DFT results

| Crystal | Symmetry | System | measured | Method | Remark | Magnetic moment [μB per atom] |
|---|---|---|---|---|---|---|
| ZrCoNaSe3 | P2_1/m, no. 11 | - | - | r²SCAN | - | 0.00 |
| FeCuNi5 | Imm2 | - | - | r²SCAN | - | 0.89 |
| CoBa2N2 | I4/mmm, no. 139 | (0 0 1)-oriented surface, slab thickness = 6.3 Å | - | PBEsol+SOC | - | 0.20 |
| Bi4NiMn4 | P-1, no. 2 | - | - | r²SCAN | the magnetic order is undecided | 0.00 |
| Au4V | C2/m, no. 12 | under biaxial strain of +3% in the (100) plane | unstrained Au4V (I4/m): saturation moment per atom 0.2013 μB (pulsed-field magnetization) | rev-vdW-DF2 | - | 0.00 |
| Mn3Ta3N | I4_1md, no. 109 | - | - | r²SCAN | the magnetic order is undecided | 0.38 |
| CoTi | Pm-3m, no. 221 | under biaxial strain of +1% in the (110) plane | - | rev-vdW-DF2 | - | 0.33 |
| MgB3F12 | P6_3/m, no. 176 | - | - | r²SCAN+rVV10 | - | 0.06 |
| Zn9Co2La3 | Immm, no. 71 | - | - | r²SCAN | - | 0.00 |
| NiCu3Co | Cm, no. 8 | - | - | GGA-PBEsol | - | 0.40 |
| Cs3Sr2NpO6 | C2/m | - | - | r²SCAN | - | 0.17 |
| Zn4Mn | Im-3m, no. 229 | - | - | TPSS | not the ground state | 0.00 |
| BeRuGe | P4/nmm, no. 129 | - | - | r²SCAN | - | 0.00 |
| Co3IrN | Pm-3m | - | - | r²SCAN | - | 1.29 |
| NpLiBr6 | R-3, no. 148 | - | - | r²SCAN+U | - | 0.00 |
| Al2MgBa6 | Immm, no. 71 | - | - | r²SCAN | - | 0.16 |
| Be4Ac3YO10 | P1, no. 1 | - | - | r²SCAN | - | 0.00 |
| Al4NiFe3 | P2/m, no. 10 | - | - | r²SCAN | - | 0.00 |
| aluminum arsenate (AlAsO4) | I-4, no. 82 | - | - | r²SCAN | - | 0.00 |
| CoMnTi2 | P4/mmm, no. 123 | - | - | r²SCAN | - | 0.08 |
| Zn3V | Fm-3m, no. 225 | - | - | AM05 | - | 0.55 |
| NbAu2CuTeSe3 | Cm, no. 8 | - | - | r²SCAN | - | 0.00 |
| Cu2MnGeSe4 | I-42m | - | - | LDA | - | 0.61 |
| La3GeS6 | Cmc2_1, no. 36 | - | - | r²SCAN+rVV10 | - | 0.00 |
| stannite copper zinc germanium selenide | I-42m, no. 121 | - | - | HSE06 | - | 0.00 |
| PdAgNa2Cl6 | P1, no. 1 | - | - | r²SCAN | - | 0.00 |
| Ni7Co | Fm-3m, no. 225 | - | - | AM05 | - | 0.76 |
| Co3SrO4 | P4/mmm, no. 123 | - | - | GGA-PBEsol | doubtful | 0.62 |
| Ni6Pd2CoMn | C2, no. 5 | - | - | r²SCAN | - | 1.06 |
| CrPdBa2O6 | P-3m1, no. 164 | - | - | r²SCAN | - | 0.20 |
| NbFeRbTe3 | P2_1/m, no. 11 | - | - | r²SCAN+rVV10 | - | 0.33 |
| InMn4C2As | P-6m2, no. 187 | - | - | r²SCAN | - | 0.00 |